Calculated properties

Formula, Space group, System, Theory, Calculated band gap Eg [eV], experimental value
BaSr3Ti4O12, #123, -, DD-r²SCANH with spin-orbit coupling, 3.69, "Ba0.25Sr0.75TiO3 (alloy, Pm-3m): band gap 3.4 eV (film, UV-vis spectrophotometry)"
alpha-SrSiO3, C2/c, +1.2% uniaxial strain along [010], DFT-LDA, 4.59, -